Simulation summary

Calculations on LaPt4Ge12 in No. 204 with DFT (r2SCAN) yield a superconducting gap of 2.1 meV, a gap spread of 11 %, a London penetration depth of 81 nm, a coherence length of 17 nm, a Sommerfeld coefficient with phonon enhancement of 64 mJ/(K² mol of formula units) and a states of both spins at Fermi level of 0.71 per eV per atom. Measurements on LaPt4Ge12 (Im-3) find a Sommerfeld coefficient of 76 mJ/(mol K²) (filled skutterudite, specific heat).
With DFT (r2SCAN), we obtain for Sn4As3 in No. 166 a superconducting gap of 0.10 meV, a London penetration depth of 48 nm, a coherence length of 1200 nm, a Sommerfeld coefficient with phonon enhancement of 7.2 mJ/(K² mol of formula units), a states of both spins at Fermi level of 0.29 per eV per atom and a plasma energy of 5.0 eV. In experiments on Sn4As3 (R-3m), the Sommerfeld coefficient is 6.657 mJ/(mol K²) (in a structure assigned to a non-centrosymmetric group, from 0.37 to 2 K, by heat capacity, on a single crystal).
Calculations on PdBi in No. 194 with DFT (r2SCAN) yield a superconducting gap of 0.054 meV, a London penetration depth of 34 nm, a coherence length of 2700 nm, a Sommerfeld coefficient with phonon enhancement of 2.7 mJ/(K² mol of formula units), a states of both spins at Fermi level of 0.40 per eV per atom and a plasma energy of 7.0 eV. In the lab, PdBi (monoclinic, P21) shows a Sommerfeld coefficient of 4.54 mJ/(mol K²) (single crystal, specific heat).
With DFT (r2SCAN), we obtain for hcp Al a superconducting gap of 0.12 meV, a London penetration depth of 19 nm, a coherence length of 1900 nm, a Sommerfeld coefficient with phonon enhancement of 1.3 mJ/(K² mol of formula units), a states of both spins at Fermi level of 0.39 per eV per atom and a plasma energy of 12.7 eV. Experimentally, Al (Fm-3m) has a plasma energy of 12.3 eV (Drude fit to optical data). Experimentally, Al (phase not stated) has a Sommerfeld coefficient of 1.35 mJ/(mol K²) (printed for a 27 g block, i.e. one mole).
Calculations on C40 TaSi2 with DFT (r2SCAN) yield a superconducting gap of 0.041 meV, a London penetration depth of 63 nm, a coherence length of 1800 nm, a Sommerfeld coefficient with phonon enhancement of 2.9 mJ/(K² mol of formula units), a states of both spins at Fermi level of 0.30 per eV per atom and a plasma energy of 3.7 eV. In experiments on it, the Sommerfeld coefficient is 3.21 mJ/(mol K²) (low-temperature specific heat) and the plasma energy is 2.7 eV (optical).
With DFT (r2SCAN), we obtain for LuNi2B2C in I4/mmm a superconducting gap of 3.3 meV, a gap spread of 83 %, a London penetration depth of 60 nm, a coherence length of 12 nm, a Sommerfeld coefficient with phonon enhancement of 18 mJ/(K² mol of formula units) and a states of both spins at Fermi level of 0.58 per eV per atom. Experimentally, it has a Sommerfeld coefficient of 19.5 mJ/(mol K²) (single crystal).
Calculations on beta-WB in No. 63 with DFT (r2SCAN) yield a superconducting gap of 0.88 meV, a gap spread of 49 %, a London penetration depth of 34 nm, a coherence length of 110 nm, a Sommerfeld coefficient with phonon enhancement of 3.0 mJ/(K² mol of formula units) and a states of both spins at Fermi level of 0.38 per eV per atom. In the lab, WB (I41/amd) shows a Sommerfeld coefficient of 2.12 mJ/(mol K²).
Calculations on LaGe in No. 63 with DFT (r2SCAN) yield a superconducting gap of 0.12 meV, a London penetration depth of 81 nm, a coherence length of 470 nm, a Sommerfeld coefficient with phonon enhancement of 4.3 mJ/(K² mol of formula units), a states of both spins at Fermi level of 0.62 per eV per atom and a plasma energy of 3.0 eV. Experimentally, LaGe (Pnma) has a Sommerfeld coefficient of 5 mJ/(mol K²) (from the heat capacity, on a single crystal).
With PBEsol+SOC, we obtain for L12 Pt3In in No. 221 a superconducting gap of 0.018 meV, a London penetration depth of 60 nm, a coherence length of 3000 nm, a Sommerfeld coefficient with phonon enhancement of 9.5 mJ/(K² mol of formula units), a states of both spins at Fermi level of 0.73 per eV per atom and a plasma energy of 3.9 eV. As measured, Pt3In (Pm-3m) has a Sommerfeld coefficient of 8.28 mJ/(mol K²) (Cu3Au type).
Calculations on C15 LaMg2 with DFT (r2SCAN) yield a superconducting gap of 0.15 meV, a gap spread of 30 %, a London penetration depth of 72 nm, a coherence length of 380 nm, a Sommerfeld coefficient with phonon enhancement of 8.0 mJ/(K² mol of formula units) and a states of both spins at Fermi level of 0.73 per eV per atom. As measured, it has a Sommerfeld coefficient of 12.69 mJ/(mol K²).
Calculations on hcp Re with DFT (r2SCAN) yield a superconducting gap of 0.99 meV, a gap spread of 62 %, a London penetration depth of 35 nm, a coherence length of 80 nm, a Sommerfeld coefficient with phonon enhancement of 3.0 mJ/(K² mol of formula units) and a states of both spins at Fermi level of 0.70 per eV per atom. Experimentally, it has a Sommerfeld coefficient of 2.3 mJ/(mol K²) (hex).
With DFT (r2SCAN), we obtain for antiperovskite SrPt3P a superconducting gap of 2.6 meV, a gap spread of 67 %, a London penetration depth of 120 nm, a coherence length of 7.4 nm, a Sommerfeld coefficient with phonon enhancement of 26 mJ/(K² mol of formula units) and a states of both spins at Fermi level of 0.43 per eV per atom. Experimentally, SrPt3P (P4/nmm) has a Sommerfeld coefficient of 12.7 mJ/(mol K²) (polycrystal, specific heat).
Calculations on CsC8 in No. 191 with DFT (r2SCAN) yield a superconducting gap of 0.034 meV, a London penetration depth of 60 nm, a coherence length of 2800 nm, a Sommerfeld coefficient with phonon enhancement of 6.4 mJ/(K² mol of formula units), a states of both spins at Fermi level of 0.22 per eV per atom and a plasma energy of 3.9 eV. Experiment gives CsC8 (phase not stated) a Sommerfeld coefficient of 5.679 mJ/(mol K²) (low-temperature specific heat) and a plasma energy of 2 eV (single crystal, along c, approximate, effective Drude value, E parallel to c, polarized optical reflectance).